Cs3LiV2Cl9 (C2/m) / r2SCAN+U+rVV10 / E_hull: 44 meV atom⁻¹ / volumetric mass density: 3.62 g/cm³
CsRbGa2Br8 (R-3) / r2SCAN+rVV10 / m_e* (DOS): 0.53 mₑ / N_c at 300 K: 9.8e+18 cm⁻³ / E_CB2 − E_CB1: 0.41 eV / hole effective mass m_p*: 7.2 mₑ / density of states effective mass of holes: 9.0 mₑ / effective density of states in the valence band at 300 K: 6.7e+20 cm⁻³
DySI (Pmmn), n-type conduction / r2SCAN + spin-orbit coupling / S (900 K, doping 1e+18 cm⁻³): -798 uV/K / S (900 K, doping 1e+19 cm⁻³): -600 uV/K / S (900 K, doping 1e+20 cm⁻³): -402 uV/K / S (900 K, doping 1e+21 cm⁻³): -208 uV/K
Sr4Au2AsP (P2/m) / PET-MAD-S 1.6+D3(BJ) (machine-learned potential) / lowest zone-center optical phonon frequency (negative if imaginary): 23.04 1/cm
VRhPt2 (Ama2) / r2SCAN / spontaneous magnetization: 0.033 T / spin polarisation at the Fermi level: 50 %
Sr2ZrO4 (Pbam), lanthanum atom occupying a strontium lattice site (La_{Sr}), in the growth that favours it most / r2SCAN with HSE06 band edges (remark: further charges may be stable) / formation energy (E_F = E_g/2): -1.71 eV
matlockite-type BaClF (P4/nmm) / r2SCAN0 / computed smallest valence-to-conduction band separation at the same k-point: 7.88 eV
Zn2TeSe (P3m1) / HSE06 / computed smallest valence-to-conduction band separation at the same k-point: 1.50 eV / computed band gap with SOC: 1.21 eV / computed direct gap E_g,dir with spin-orbit coupling included: 1.21 eV; vs experiment: ZnSe0.5Te0.5 (alloy, F-43m): band gap = 2.12 eV
Mg2Al (P-62m) / r2SCAN / CIE 1976 lightness: 94 / a* coordinate in CIELAB color space: 0.00 / colour coordinate b*: -1 / CIE 1976 a,b chroma: 1
Pb2La2ZnW2O12 (R-3) / PBEsol (remark: doubtful) / average electron effective mass: 2.76 mₑ
zircon-type TaBO4(100)/tetragonal InGaP2(100) [zincblende (110)] heterostructure / r2SCAN+rVV10 with HSE06 band edges / band offset VBM(TaBO4) − VBM(InGaP2): -3.14 eV / band offset CBM(TaBO4) − CBM(InGaP2): 0.37 eV
BaAgSb (P-6m2) / r2SCAN+rVV10 / basal-plane hole effective mass: 0.13 mₑ / hole effective mass along the c axis: 0.65 mₑ
half-Heusler LiAlGe(110) with a monoclinic Nb6C5(11-1) overlayer / r2SCAN+rVV10 / closest atomic contact across the interface: 2.08 Å / interface dipole potential step ΔV: -0.195 eV
In2AlGaS4 (P1), on the lattice of In2AlGaSe4 / r2SCAN (remark: doubtful: this method may have relaxed the cell to another structure than the given one) / direction-averaged optical dielectric constant: 6.409
Y2ScP3 (I4/mmm) / r2SCAN / plasma energy ħω_p: 1.93 eV / √⟨v_F²⟩: 6.10 ×10⁵ m/s / ρλ: 82.2 ×10⁻¹⁶ Ω m² / smallest intraband plasma frequency: 1.88 eV / maximum plasma frequency: 2.04 eV / ρλ product along the best axis: 72.4 ×10⁻¹⁶ Ω m²
Pd4NiAlP (P4/mmm) / PBEsol / density of states N(E) averaged over approximately E_F ± 0.4 eV: 0.249 states/eV per atom
Hf3In3Al2 (P-62m) / r2SCAN / small-sphere absorption in water over the 400–700 nm range: 12 μm²/μm³ / small-sphere absorption in water over the 700–1350 nm range: 4.2 μm²/μm³
Sc4CPS2 (P2/m) / r2SCAN / ρ × λ (worst axis): 23.6 ×10⁻¹⁶ Ω m²
alpha-VIr / HSE06 / ΔH_f: -0.73 eV/atom
Ba2Pb(AsO4)2 (R-3m) / r2SCAN + spin-orbit coupling / spin splitting of the valence band: 0.00 meV / VB spin-splitting coefficient α: 0.00 eV Å / conduction-electron spin splitting: 0.00 meV / spin-splitting parameter α of the conduction band: 0.00 eV Å
Ba2HfO4 (I4/mmm) / r2SCAN / clamped-ion dielectric permittivity ε(∞): 4.07 / ionic part of the relative permittivity: 25.0 / refr. index: 2.02 / birefringence δ: 0.026 / reflectance R (hν < E_g): 0.114 / α_el: 14.1 Å³ per formula unit
SrMn2(P2O7)2 (P-1) / r2SCAN+U shifted to the HSE06 gap / energy at which direct absorption first reaches 1 per micrometre: 3.26 eV / computed offset of the absorption onset above the band gap: 0.08 eV / energy at which direct absorption first reaches 10 per micrometre: 4.31 eV / α_dir(589 nm): 0.00 per μm / ideal solar cell efficiency η (thickness L = 0.5 μm, direct absorption): 2.1 %
AgCuAl2S4 (I-42m), on the lattice of AgCuAl2Se4 / HSE06 / computed band gap E_g: 2.05 eV
Pb2NbO2(SeO3)2Br (P21) / r2SCAN / volume: 17.0 Å^3/atom
BaMgAg2Te2F2 (P4mm) / r2SCAN / lowest zone-center optical phonon frequency (negative if imaginary): -181.7 1/cm
SnSe2 (Pbca) / r2SCAN (remark: doubtful) / volume: 29.7 Å^3/atom; vs experiment: SnSe2 (P-3m1): volume = 25.73 Å³/atom (diffraction)
Ni4B3 (C2/c), dilute Cr solute / r2SCAN (remark: it replaces Ni; with a chemical potential of -0.48 eV for the replaced atom) / dissolution energy from the elemental solute: -0.05 eV
D022 NbGa3(112) with a tetragonal TiAl3(112) overlayer / r2SCAN+rVV10 / ideal work of separation: 3.62 J m⁻² / closest atomic contact across the interface: 2.64 Å / Φ(TiAl3) − Φ(NbGa3): -0.135 eV
IrP2 (P21/c), silicon atom occupying a phosphorus lattice site (Si_{P}), site 4e at 0.34 0.62 0.13, in the growth that favours it most / r2SCAN with HSE06 band edges / defect formation energy of the 0 charge state for E_F at the valence band edge: 1.15 eV / defect formation energy of the -1 charge state for E_F at the valence band edge: 1.16 eV
LaGaGe2 (P4/mmm) / r2SCAN / ΔH_f: -0.44 eV/atom
Ba2Pt4Zn3Ga (P-4m2) / r2SCAN / EFG tensor eigenvalue V_zz for Ba: 2.01 ×10²¹ V/m² / EFG asymmetry parameter η at the Ba site: 0.63 / Ba quadrupolar coupling constant C_Q (absolute value): 11.5 MHz / highest-frequency Ba NQR line: 6.09 MHz / EFG tensor eigenvalue V_zz for Ga: 0.04 ×10²¹ V/m²
Cs2FeO4 (Pnma) / r2SCANh (remark: the magnetic order is undecided) / net spin moment: 0.00 μ_B/atom